CsRb2Au3P2 in R-3m | r²SCAN+rVV10 | splitting of the top two valence bands: 0.23 eV
CaPdAu<sub>6</sub> in P4/mmm | r²SCAN | formation energy per atom: -0.30 eV atom⁻¹
Ba<sub>4</sub>Ag<sub>2</sub>N in P2<sub>1</sub>/m | r²SCAN | ρλ product along the least favorable axis: 100 ×10⁻¹⁶ Ω m² | degree of spin polarization of the current: -28 %
CuAsTeSe in P21/c | r²SCAN | formation energy per atom: -0.12 eV atom⁻¹
HfNb<sub>2</sub>Cr<sub>8</sub>Al in R3m | r²SCAN | σ<sub>abs</sub>/V for a small spherical nanoparticle in water at λ = 400–700 nm: 9.0 μm²/μm³ | σ<sub>abs</sub>/V for a small spherical nanoparticle in water at λ = 700–1350 nm: 2.9 μm²/μm³
NiCoS<sub>4</sub> in P2<sub>1</sub>/c | r²SCAN | max. atomic moment: 1.27 μ_B | magnetization: 0.13 T | modulus of the electron spin polarization P(E<sub>F</sub>): 100 % | energetic preference for ferromagnetism over the lowest-lying alternative ordering: -24 meV per magnetic atom
Hf<sub>2</sub>AgC in Cmcm | r²SCAN | Drude plasma frequency: 3.09 eV | rms Fermi velocity ⟨v_F²⟩^(1/2): 3.46 ×10⁵ m/s | λ × ρ<sub>0</sub>: 20.0 ×10⁻¹⁶ Ω m² | minimum plasma frequency: 2.34 eV | ħω_p (max): 3.59 eV | ρ × λ (best axis): 16.4 ×10⁻¹⁶ Ω m²
HgP<sub>2</sub> in P2<sub>1</sub>/c | r²SCAN | B<sub>0</sub>: 61 GPa
ordered BeSe<sub>0.5</sub>S<sub>0.5</sub> in I-42d, phosphorus on the sulfur site | r²SCAN, against HSE06's band edges | depth of the impurity acceptor level above the top of the valence band: 1.27 eV | min(E<sub>T</sub> − E<sub>V</sub>, E<sub>C</sub> − E<sub>T</sub>) for the deepest defect level: 1.27 eV
rock-salt NaCl | BEEF-vdW | formation energy per atom: -1.98 eV atom⁻¹ [experiment: formation enthalpy = -411.3 kJ/mol, or -2.131 eV/atom (cubic, 298 K)]
SmSF in P4/nmm | r²SCAN | percent expansion of the a axis for 1% volume expansion: 0.32 | percent change in lattice parameter c per 1% change in volume: 0.36
Sc<sub>4</sub>Ga<sub>3</sub>Sn in Imm2 | r²SCAN | C44: 34.1 GPa | C55: 46.2 GPa | C66: 81.4 GPa
3R-MoSeS in R3m | GW (G0W0@r²SCAN) | calculated band gap: 1.27 eV [experiment: MoSeS (P3m1): optical gap = 1.78 eV (film, 1 layer, 0 K, photoluminescence of the neutral exciton)]
KSeO<sub>2</sub>F in P2<sub>1</sub>/m | MGGAC | calculated minimum direct energy gap: 4.054 eV
amorphous Cu61Ni18Ta13Zr8 | r²SCAN (remark: a learned potential made the glass) | ρ: 10.103 g/cc | ⟨CN⟩: 12.156 | mean bond length: 2.641 Å | energy of formation from the elements: 0.009 eV atom⁻¹
Ag3PO4 in Pmn21 | r²SCAN+SOC (remark: The undoped crystal's own electrons and holes change the coefficient by 10 μV/K or more up to 10¹⁹ per cm³ at 600 K and up to 10²⁰ at 900 K, and the second set's often at heavier doping and lower temperature too. Those values, of which some even have their sign reversed, hang on the gap, and on giving electrons and holes the same relaxation time. r2SCAN usually makes a gap too narrow. HSE06 gives these bands a gap of 1.85 eV) | intrinsic carrier conc. (T = 600 K): 3e+17 per cm³ | intrinsic carrier conc. (T = 900 K): 4.6e+18 per cm³